First-principles data

Crystal, Symmetry, System, Functional, Result, measured
Ca2PI, R-3m, -, DFT-PBEsol, average linear thermal expansion coefficient at 300 K 18.49 ppm/K; Grüneisen parameter at 300 K 1.480; C_p(300 K) 96.56 J/(mol K); entropy at 298.15 K 144.72 J/(mol K), -
monoclinic B9O13Cl, "P21, monoclinic", -, "r²SCAN+rVV10, harmonic", ratio of upper to lower edge energy of the lowest-energy phonon gap with the r2SCAN meta-GGA (taken as 1 if gapless) 1; r2SCAN-calculated energy of zero-point motion 130.6 meV/atom; vibrational entropy S_vib at 298 K (r2SCAN) 200 J/(mol K), -
cubic Y4Sn3, "I-43d, cubic", -, "a learned potential, quasi-harmonic to first order, at constant pressure, on a structure that the potential relaxed and DFT didn't", constant-pressure heat capacity at 300 K from a machine-learning potential 171.5 J/(mol K), -
tetragonal Al4As3Sb, "I-42m, tetragonal", -, DFT-PBEsol, softest optical mode frequency at q = 0 (negative if unstable) 81.20 cm⁻¹; average linear thermal expansion coefficient at 300 K 3.500 ppm/K; Grüneisen parameter at 300 K 0.462; C_p(300 K) 178.56 J/(mol K); entropy at 298.15 K 235.04 J/(mol K), -
HfOs, Pm-3m, -, "a learned potential, quasi-harmonic to first order, at constant pressure, on a structure that the potential relaxed and DFT didn't", constant-pressure heat capacity at 300 K from a machine-learning potential 48.2 J/(mol K), -
cubic Y4Cd3Hg, "Im-3m, cubic", -, DFT-PBEsol, average linear thermal expansion coefficient at 300 K 12.93 ppm/K; Grüneisen parameter at 300 K 1.543; C_p(300 K) 204.72 J/(mol K); entropy at 298.15 K 374.56 J/(mol K), -
monoclinic Bi2Ni5O12, "C2/m, monoclinic", temperature: 300, "PET-OMat, anharmonic (SCPH), at 300 K (on a structure that the potential relaxed and DFT didn't)", MLIP-based SCPH volume V at T = 300 K 11.75 Å³/atom; vibrational entropy at 300 K from SCPH with a machine-learning potential 380 J/(mol K), -
monoclinic ThTiGeO6, "Cm, monoclinic", element: Th, "PBEsol, harmonic", upper bound over lower bound of the lowest phononic bandgap from DFT-PBEsol (taken as 1 without a gap) 1; E_ZPE from PBEsol phonons 67.7 meV/atom; phonon entropy at 298 K calculated with the PBEsol functional 171.0 J/(mol K); PBEsol harmonic phonon heat capacity C_V at 298 K 170.1 J/(mol K); Th-projected mean phonon frequency from PBEsol 120 cm⁻¹, -
rutile MgF2, P42/mnm, -, "PBEsol, harmonic", upper bound over lower bound of the lowest phononic bandgap from DFT-PBEsol (taken as 1 without a gap) 1; E_ZPE from PBEsol phonons 58.4 meV/atom; phonon entropy at 298 K calculated with the PBEsol functional 58.5 J/(mol K); PBEsol harmonic phonon heat capacity C_V at 298 K 60.9 J/(mol K), "standard entropy 57.2 J/(mol K) (rutile, 298 K), heat capacity 62.55 J/(mol K)"
layered LiFeO2, R-3m, -, "harmonic phonons (r²SCAN+U, with PBEsol+U's Born charges)", "ratio of upper to lower edge of the lowest phonon band gap (r2SCAN+U, 1 if no gap) 1; r2SCAN+U ZPE 65.9 meV/atom; lattice vibrational entropy at 298 K from r²SCAN+U harmonic phonons 66.8 J/(mol K); harmonic lattice specific heat at T = 298 K at the r²SCAN+U level 77.6 J/(mol K)", "LiFeO2 (cubic, Fm-3m): standard entropy 75.3 J/(mol K) (298 K); LiFeO2 (phase not stated): heat capacity 82.64 J/(mol K) (296.01 K)"
orthorhombic ZrGe, "Cmcm, orthorhombic", element: Ge, "r²SCAN, harmonic", ratio of upper to lower edge energy of the lowest-energy phonon gap with the r2SCAN meta-GGA (taken as 1 if gapless) 1; r2SCAN-calculated energy of zero-point motion 32.7 meV/atom; vibrational entropy S_vib at 298 K (r2SCAN) 62.2 J/(mol K); mean vibration frequency of germanium atoms with the r²SCAN meta-GGA 182 cm⁻¹; ⟨F⟩_Ge (r²SCAN) 154 N/m; RMS displacement of Ge along one axis at 0 K (r2SCAN) 0.0381 angstrom, -
rhombohedral Ag3CoCl8, "R-3, rhombohedral", -, "PET-OMat, quasi-harmonic to first order, at constant pressure (on a structure that the potential relaxed and DFT didn't)", constant-pressure heat capacity at 300 K from a machine-learning potential 283 J/(mol K), -
AlB2-type YB2, "P6/mmm, hexagonal", -, PET-OMAD-S (machine-learned potential), softest optical mode frequency at q = 0 (negative if unstable) 349.3 cm⁻¹; average linear thermal expansion coefficient at 300 K 7.387 ppm/K; in-plane (⊥ c) coefficient of linear thermal expansion at 300 K 7.933 ppm/K; linear thermal expansion coefficient parallel to the c axis at 300 K 6.295 ppm/K; Grüneisen parameter at 300 K 1.347; C_p(300 K) 54.57 J/(mol K), "linear thermal expansion coefficient 9.4 10⁻⁶/K (along a, 300 to 900 K), linear thermal expansion coefficient 9.4 10⁻⁶/K (in the basal plane, 300 to 900 K), linear thermal expansion coefficient 8.5 10⁻⁶/K (along c, 300 to 900 K)"
ferroelectric LiTaO3, "R3c, rhombohedral", -, "r²SCAN, harmonic", ratio of upper to lower edge energy of the lowest-energy phonon gap with the r2SCAN meta-GGA (taken as 1 if gapless) 1.05; r2SCAN-calculated energy of zero-point motion 69.5 meV/atom; vibrational entropy S_vib at 298 K (r2SCAN) 90.0 J/(mol K), "standard entropy 90 J/(mol K) (hexagonal, 298 K)"
Al3CrO6, R3, -, "r²SCAN+U, quasi-harmonic to first order, at constant pressure", C_p(300 K) from r2SCAN+U 165 J/(mol K), -
NbC, P63/mmc, -, PET-OMAD-S (machine-learned potential), softest optical mode frequency at q = 0 (negative if unstable) 166.3 cm⁻¹; average linear thermal expansion coefficient at 300 K 5.404 ppm/K; in-plane (⊥ c) coefficient of linear thermal expansion at 300 K 6.584 ppm/K; linear thermal expansion coefficient parallel to the c axis at 300 K 3.045 ppm/K; Grüneisen parameter at 300 K 1.662; C_p(300 K) 36.90 J/(mol K), "NbC (Fm-3m): linear thermal expansion coefficient 6.65 10⁻⁶/K (293 to 1373 K), heat capacity 36.8 J/(mol K) (298 K); NbC (face-centred cubic, Fm-3m): linear thermal expansion coefficient 6.84 10⁻⁶/K"
tetragonal KInTe2, "I4/mcm, tetragonal", -, DFT-PBEsol, softest optical mode frequency at q = 0 (negative if unstable) 46.62 cm⁻¹; average linear thermal expansion coefficient at 300 K 27.54 ppm/K; in-plane (⊥ c) coefficient of linear thermal expansion at 300 K 32.28 ppm/K; linear thermal expansion coefficient parallel to the c axis at 300 K 18.07 ppm/K; Grüneisen parameter at 300 K 1.285; C_p(300 K) 100.80 J/(mol K), -
cubic LiPt2Be, "Fm-3m, cubic", -, "r²SCAN, harmonic", ratio of upper to lower edge energy of the lowest-energy phonon gap with the r2SCAN meta-GGA (taken as 1 if gapless) 2.21; r2SCAN-calculated energy of zero-point motion 52.1 meV/atom; vibrational entropy S_vib at 298 K (r2SCAN) 102.8 J/(mol K), -
hexagonal ReB2, -, -, PET-OMAD-S (machine-learned potential), entropy at 298.15 K 39.72 J/(mol K), -
hexagonal CaHgSi, "P-62m, hexagonal", -, "PET-OMAD, quasi-harmonic to first order, at constant pressure (on a structure that the potential relaxed and DFT didn't)", constant-pressure heat capacity at 300 K from a machine-learning potential 72.9 J/(mol K), -
rhombohedral InBNP, "R3m, rhombohedral", -, DFT-PBEsol, entropy at 298.15 K 67.00 J/(mol K), -
RbHClF, Pmn21, -, "PBEsol, harmonic", upper bound over lower bound of the lowest phononic bandgap from DFT-PBEsol (taken as 1 without a gap) 2.21; E_ZPE from PBEsol phonons 82.7 meV/atom; phonon entropy at 298 K calculated with the PBEsol functional 145.2 J/(mol K), -
Tm4IrHg3, P4/mmm, -, "a learned potential, quasi-harmonic to first order, at constant pressure, on a structure that the potential relaxed and DFT didn't", constant-pressure heat capacity at 300 K from a machine-learning potential 201.6 J/(mol K), -
HfSiO4, I41/amd, at 12 GPa, DFT-PBEsol, softest optical mode frequency at q = 0 (negative if unstable) 80.21 cm⁻¹; average linear thermal expansion coefficient at 300 K 1.337 ppm/K; Grüneisen parameter at 300 K 0.430; C_p(300 K) 98.52 J/(mol K); entropy at 298.15 K 88.80 J/(mol K), "HfSiO4 (I41/amd) at ambient pressure: linear thermal expansion coefficient 2.77 10⁻⁶/K (polycrystal, 298 K, high-temperature XRD)"
Pb5Bi2O4F8, I4/mmm, -, "a learned potential, harmonic, on a structure that the potential relaxed and DFT didn't", "upper-to-lower edge frequency ratio of the lowest phonon band gap (machine-learning potential, 1 if no gap) 1; ZPE (MLIP) 34.9 meV/atom; harmonic lattice entropy at 298 K from ML force field phonons 646 J/(mol K)", -
Li3BrCl2, P-3m1, -, "PBEsol, quasi-harmonic to first order, at constant pressure, with the electrons' part, if any", C_p at 300 K (PBEsol) 152.4 J/(mol K), -
tetragonal Cs5At4Cl, "P4/mmm, tetragonal", element: Cl, "r²SCAN+rVV10, harmonic, at constant volume", harmonic vibrational heat capacity at 298 K calculated with r2SCAN 248 J/(mol K), -
Li3PrBi2, P-3m1, -, "PBEsol, quasi-harmonic to first order, at constant pressure, with the electrons' part, if any", C_p at 300 K (PBEsol) 142.2 J/(mol K), -
zinc blende BP, "F-43m, cubic", -, PET-OMAD-S (machine-learned potential), average linear thermal expansion coefficient at 300 K 2.803 ppm/K; Grüneisen parameter at 300 K 0.618; C_p(300 K) 30.26 J/(mol K); entropy at 298.15 K 21.52 J/(mol K), "linear thermal expansion coefficient 2.94 10⁻⁶/K (300 K, handbook value), heat capacity 30.25 J/(mol K) (zincblende, 298.15 K), standard entropy 27 J/(mol K)"
D022 TiAl3, -, at 6 GPa, PET-OMAD-S (machine-learned potential), softest optical mode frequency at q = 0 (negative if unstable) 219.6 cm⁻¹; average linear thermal expansion coefficient at 300 K 8.798 ppm/K; in-plane (⊥ c) coefficient of linear thermal expansion at 300 K 8.030 ppm/K; linear thermal expansion coefficient parallel to the c axis at 300 K 10.33 ppm/K; Grüneisen parameter at 300 K 1.342; C_p(300 K) 87.20 J/(mol K), "TiAl3 (I4/mmm) at ambient pressure: linear thermal expansion coefficient 10.65 10⁻⁶/K (293 to 1143 K), heat capacity 98.38 J/(mol K) (298 K)"
rock salt InP, -, -, PET-OMAD-S (machine-learned potential), average linear thermal expansion coefficient at 300 K 15.54 ppm/K; Grüneisen parameter at 300 K 1.923; C_p(300 K) 48.96 J/(mol K); entropy at 298.15 K 74.72 J/(mol K), "In0.5P0.5 (alloy, F-43m): standard entropy 31.38 J/(mol K) (298 K, handbook value); InP (F-43m): Grüneisen parameter 0.6 (high-temperature value, thermal expansion), heat capacity 45.4 J/(mol K) (298 K); InP (sphalerite, F-43m): linear thermal expansion coefficient 4.6 10⁻⁶/K (300 K)"
rhombohedral SrCO3, "R3m, rhombohedral", -, "PET-MAD, harmonic (on a structure that the potential relaxed and DFT didn't)", "upper-to-lower edge frequency ratio of the lowest phonon band gap (machine-learning potential, 1 if no gap) 2.52; ZPE (MLIP) 95.3 meV/atom; harmonic lattice entropy at 298 K from ML force field phonons 104.0 J/(mol K); harmonic phonon heat capacity at 298 K calculated with a machine-learned potential 82.0 J/(mol K)", "SrCO3 (Pnma): heat capacity 86.5 J/(mol K) (298.15 K, low-temperature calorimetry); SrCO3 (orthorhombic, Pnma): standard entropy 97.1 J/(mol K) (298 K)"